Measured properties

## Al2Au (fluorite type, Fm-3m, 12 atoms per cell)
Experimental results
conventional cell volume: 217.1 Å³

## C11H6S2 (C2/c, Z = 8, 173 K, diffraction)
Experimental results
conventional cell volume: 1744 Å³

## ZnF2 (C4 (rutile) type, P42/mnm, 6 atoms per cell)
Experimental results
conventional cell volume: 70.47 Å³

## YF3 (Pnma, 16 atoms per cell, diffraction)
Experimental results
conventional cell volume: 191.2 Å³

## Rb2MgF4 (K2NiF4 type, I4/mmm, 14 atoms per cell)
Experimental results
conventional cell volume: 226.7 Å³

## H5C5Br2N (Pca21, Z = 4, 297 K, diffraction)
Experimental results
conventional cell volume: 706.2 Å³

## Cu3SbS4 (famatinite, tetragonal, I-42m, 16 atoms per cell)
Experimental results
conventional cell volume: 312.2 Å³

## Sr2CuWO6 (I4/m, Z = 2, 300 K, neutron powder diffraction)
Experimental results
conventional cell volume: 248.1 Å³

## BiNCa3 (cubic Pm3m anti-perovskite, Pm-3m, 5 atoms per cell, 305 K)
Experimental results
conventional cell volume: 116.8 Å³

## NdInAu (Fe2P type, P-62m, 9 atoms per cell, sample contained a second phase, X-ray powder diffraction)
Experimental results
conventional cell volume: 212.8 Å³

## B5PbO8F (Pbca, Z = 8, 296 K, diffraction)
Experimental results
conventional cell volume: 1346 Å³

## Nb3Au (A15, Pm-3n, 8 atoms per cell)
Experimental results
conventional cell volume: 140.6 Å³